DFT results

Hf2GaN in P63/mmc; HISS; mean density of states in a window of roughly ±0.2 eV centred on E_F 0.255 states/eV per atom; modulus of rigidity (Hill average) 125.8 GPa; Hill Young's modulus E_H 306.2 GPa; elastic stiffness coefficient c11 347.5 GPa; elastic stiffness coefficient c12 89.89 GPa; elastic stiffness coefficient c13 109.5 GPa
ZrIr2 in I41/amd, (001) surface, 12.3 Å film; HSE; mean density of states in a window of roughly ±0.2 eV centred on E_F 0.552 states/eV per atom
Al₃O₃N in R3̄m, rhombohedral, V_Al defect, Wyckoff position 3a at (0, 0, 0), chemical potentials most favourable to the defect; r²SCAN with HSE06 band edges (remark: further charges may be stable); formation energy ΔE_f with the Fermi level at the center of the bandgap 2.87 eV
Ba3Pd7In2 in C2/m; r²SCAN; mean density of states in a window of roughly ±0.4 eV centred on E_F 0.418 states/eV per atom
Bi₂AsS₂ in C2/m, monoclinic; r²SCAN+rVV10; average phonon frequency of the Bi atoms 76 cm-1; average phonon frequency of the As atoms 163 cm-1; average phonon frequency of the S atoms 207 cm-1
Ca₄La₂As₃O₂ in I4/mmm, tetragonal; r²SCAN; B_0 69 GPa
L12 DyAl₃; r²SCAN (remark: metallic, and in good metals electrons carry most of the heat); Pugh's ductility index (B/G) 1.16; longitudinal elastic wave velocity (v_l) 5.83 km/s; transverse elastic wave velocity v_t 3.69 km/s; average speed of sound 4.06 km/s; Debye temp. 453 K; minimal lattice thermal conductivity (k_min) 1.0 W/(m K)
lanthanum tantalate in Cmc2₁, orthorhombic, Zr_La defect; r²SCAN with HSE06 band edges (remark: The perfect crystal gains by a distortion that a defect or a carrier set off in another calculation, so it is probably unstable at 0 K, and these numbers are for the undistorted form); no. of unpaired electrons for defect charge +1 0.00; no. of unpaired electrons for defect charge 0 1
CaScPt in P4/nmm; r²SCAN; volume-specific absorption cross-section σ_abs/V of a small sphere in H₂O (400–700 nm) 30 μm²/μm³; volume-specific absorption cross-section σ_abs/V of a small sphere in H₂O (700–1350 nm) 6.8 μm²/μm³
BaSrBiF in P4/nmm, tetragonal, same cell size and shape as BaCaBiF; GGA-PBEsol (remark: without LO-TO splitting); maximum zone-center phonon frequency (no LO-TO splitting) 214 cm-1
2H-tungsten disulfide, biaxially strained by -0.75% in the (0001) plane; rev-vdW-DF2; cell volume per atom 18 Å3/atom [observed: unstrained WS2 (P63/mmc): volume = 17.68 Å³/atom (diffraction)]
LiCu₂AsS₄ in I4̄2m, tetragonal, evaluated at temperature T = 300 K; r²SCAN; frequency below which phonons contribute 50% of κ_L in 100 nm grains 50 cm-1; frequency below which phonons contribute 90% of κ_L in 100 nm grains 91 cm-1
HfZrO4 in Pc, F on O's site next to Ta on Hf's site, an ordered alloy; HSE (remark: F_O–Ta_Hf(-6) may not be converged; some electrons of F_O–Ta_Hf(-6) may be the host's own); (2-/6-) level relative to the valence band maximum 5.44 eV; (2-/6-) level's depth below the conduction band minimum 0.14 eV
SrAuZn in Pnma, orthorhombic; r²SCAN; Au 5d orbital occupancy per atom 9.8; occupied Au 5d band center relative to the Fermi level -4.77 eV; Zn 3d orbital occupancy per atom 10; occupied Zn 3d band center relative to the Fermi level -7.51 eV
CaY₂MgAu₄ in R3̄m, rhombohedral; r²SCAN; ΔH_f -0.8 eV atom⁻¹
C₁₂H₃₄Cl₆O₁₄Tb₂ in P1̄, triclinic; HSE (remark: 4f levels left out); computed direct gap E_g^dir 6.96 eV
4H-SiC in P63mc, C on Si's site next to vanadium (V, which isn't a vacancy) on Si's site; HSE; E_b for Fermi level at the valence band maximum (positive means attraction) 0.06 eV; E_b for Fermi level in the middle of the gap (positive means attraction) 0.21 eV; E_b for Fermi level at the conduction band minimum (positive means attraction) 0.13 eV; E_b for neutral pair from neutral constituents (positive means attraction) 0.21 eV
Ti3Ni2IrAl3 in P-62m; r²SCAN; Ti 3d orbital occupancy per atom 2.9; occupied Ti 3d band center relative to the Fermi level -1.99 eV; Ni 3d orbital occupancy per atom 8.8; occupied Ni 3d band center relative to the Fermi level -2.38 eV; Ir 5d orbital occupancy per atom 8.1; occupied Ir 5d band center relative to the Fermi level -3.71 eV
La4O4Se2S in Amm2, holes; r²SCAN+SOC; thermopower S with 1e+18 carriers/cm³ at 600 K 715 μV/K; thermopower S with 1e+19 carriers/cm³ at 600 K 518 μV/K; thermopower S with 1e+20 carriers/cm³ at 600 K 326 μV/K; thermopower S with 1e+21 carriers/cm³ at 600 K 158 μV/K
FeCo₆Zn in P6̄m2, hexagonal; r²SCAN; cell volume per atom 11 Å3/atom
cesium permanganate in Pnma, orthorhombic; r²SCAN; ΔH_f -1.6 eV atom⁻¹
Fr₃BiF₈ in P6₃mc, hexagonal; r²SCAN; mean Bader basin volume V_Bader of Fr 39.8 Å3; mean Bader basin volume V_Bader of Bi 11.6 Å3; mean Bader basin volume V_Bader of F 16.7 Å3
CdGaAlSnAs₄ in I4̄, tetragonal; HSE; magnetization M 0.0 μ_B/atom
Mg₄AgAu₃ in R3̄m, rhombohedral; r²SCAN; Fermi-level DOS including spin-orbit effects 0.28 per eV per atom
IrZn in C2/m, monoclinic; r²SCAN; volume-specific absorption cross-section σ_abs/V of a small sphere in H₂O (400–700 nm) 10 μm²/μm³; volume-specific absorption cross-section σ_abs/V of a small sphere in H₂O (700–1350 nm) 4.6 μm²/μm³
Sr₂Ca₂Mn₃FeO₁₂ in Pm, monoclinic; HSE; maximum absolute local magnetic moment on Fe (atomic-sphere integration) 3.46 Bohr magnetons; maximum absolute local magnetic moment on Mn (atomic-sphere integration) 2.68 Bohr magnetons
Sr₃Ga₄ in Immm, orthorhombic; GGA-PBEsol; cell volume per atom 28 Å3/atom
C13H22N2O in P-1; r²SCAN+rVV10; rate of change of the band gap with pressure 11.5 meV/GPa; computed volume deformation potential of the band gap a_V -0.13 eV; computed direct-gap volume deformation potential a_V -0.30 eV; bulk modulus (K) 11.4 GPa
LaRhGe in P-6m2; HSE; lowest optical-branch frequency at the BZ center (negative for an imaginary mode) 88.02 cm-1
iridium in silver; r²SCAN; concentration coefficient of the stacking fault energy (SFE) 2.493 mJ/m² per at.%; stacking fault energy (SFE) of the pure host 18.212 mJ/m²; ΔV per solute atom -4.497 Å3
Li₂Hg₂TeSe in C2/m, monoclinic; r²SCAN; ΔH_f -0.7 eV atom⁻¹
ZnGaAlTe₄ in I4̄, tetragonal; Boltzmann equation in r²SCAN; wave-like tunneling fraction of the lattice thermal conductivity at 300 K from the Boltzmann transport equation with r2SCAN 0.67 %; κ_L anisotropy (max/min) at 300 K from the r²SCAN phonon BTE 1.11; lattice thermal conductivity along the least conductive direction at 300 K (BTE, r2SCAN) 6.06 W/(m K); mean relative spectral width of the phonon modes at 300 K from Boltzmann transport theory at the r²SCAN level 0.85 %; average lattice thermal conductivity at 300 K from the Boltzmann transport equation with r2SCAN 6.28 W/(m K); direction-averaged κ_L (r2SCAN, 300 K, 50 nm grains) 2.4 W/(m K)